Calculated properties

compound  space group  system  measured  method  remark  result
quartz (silicon dioxide)  P3₂21, No. 154  Mg_Si-Hᵢ complex  -  PBE0  the host may rearrange around Mg_Si–H_i(+1)  (+/0) thermodynamic transition level above the valence band edge 1.97 eV
Hg₀.₁₂₅Mg₀.₈₇₅S₀.₅₆₂₅Te₀.₄₃₇₅/InAs heterostructure grown on InAs(110)  -  -  -  HSE06+SOC  this method failed a lab check: barrier for electrons  conduction band offset ΔE_c (positive if lower in the first layer) -0.974 eV
BaZnF₄ (barium zinc fluoride)  Cmc2₁, No. 36  (1 1 0) face, terminated by F over Zn  -  r2SCAN  -  outward shift δz of outer F atoms with respect to mid-slab 0.30 Å
Rb₄Ce₃NpS₈  R3̄m, No. 166  -  -  r²SCAN+rVV10  -  formation energy -2.08 eV per atom
CrFePt₆  P4/mmm, No. 123  periodic 1/1 multilayer  -  PBEsol  -  average volume per atom 14.4 Å^3/atom
SrCa₂YRh  P4/mmm, No. 123  -  -  r2SCAN  -  C11 56.6 GPa; C12 16.1 GPa; C13 21.2 GPa; C33 84.1 GPa; C44 17.6 GPa; C66 11.6 GPa
NdPt₂Si₂  P4/nmm, No. 129  -  -  r2SCAN  -  mean Bader charge on neodymium atoms 1.66 e; mean Bader charge on platinum atoms -1.68 e; mean Bader charge on silicon atoms 0.85 e
Sc₄CoAu  C2/c, No. 15  -  -  r2SCAN  -  unscreened free-carrier plasma energy ħω_p 2.06 eV; minimum unscreened plasma energy over polarizations 1.91 eV; lowest plasmon energy 12.71 eV; absorptance averaged over the solar spectrum in the opaque limit 47 %; visible light transmittance of a 10 nm film 29 %; spectral width of the hyperbolic regime 0.00 eV
Ni3Pt  Pmmm  -  -  r2SCAN  -  number of electrons in occupied 3d states per Ni atom 8.8; normalized first moment of the occupied Ni 3d projected density of states about E_F -2.24 eV; number of electrons in occupied 5d states per Pt atom 9.0; normalized first moment of the occupied Pt 5d projected density of states about E_F -3.98 eV
CsNaHgTe₂  I4̄m2, No. 119  -  -  WC  -  m_h* (harmonic average over directions) 0.134 m₀; Hill shear modulus 10.38 GPa; VRH Young's modulus 26.26 GPa; stiffness matrix element C11 38.39 GPa; stiffness matrix element C12 10.56 GPa
HfZrCTe  P6₃mc, No. 186  -  -  r2SCAN  -  principal component of the electric field gradient at the hafnium site 8.30 ×10²¹ V/m²; EFG asymmetry parameter η at the Hf site 0.00; modulus of the hafnium nuclear quadrupole coupling e²Qq/h 677 MHz; highest NQR transition frequency for Hf 145 MHz; principal component of the electric field gradient at the zirconium site 3.01 ×10²¹ V/m²; EFG asymmetry parameter η at the Zr site 0.00
ZrTe₃ (zirconium tritelluride)  P2₁/m, No. 11  -  volume = 28.95 Å³/atom (293 K, diffraction)  r²SCAN+rVV10  -  average volume per atom 29.5 Å^3/atom
NaCl·H₂O  Pmma, No. 51  -  -  r²SCAN+rVV10  -  monolayer thickness between outermost atomic centers 4.69 Å; stacking period per layer in the parent crystal 5.25 Å; shortest interlayer contact distance d_min 2.21 Å
YMnNiC₂  I4̄m2, No. 119  -  -  r2SCAN  -  imaginary part of the interband dielectric function at 0.5 eV 27; imaginary part of the interband dielectric function at 0.75 eV 23; imaginary part of the interband dielectric function at 1 eV 23; imaginary part of the interband dielectric function at 1.25 eV 23; imaginary part of the interband dielectric function at 1.5 eV 20; imaginary part of the interband dielectric function at 2 eV 17
Rh5Sn  Cmmm  -  -  r2SCAN  -  magnetization M 0.00 Bohr magnetons per atom
ZnMn₂F₆  P4₂/mnm, No. 136  -  -  r²SCAN+U  -  AFM ordering temperature (T_N) 13 K; molecular-field ordering temperature 30 K; θ_CW -30 K; magnon bandwidth W 3.1 meV; spin-wave velocity v_sw (maximum) 1.2 km s⁻¹; lowest magnon velocity 0.06 km s⁻¹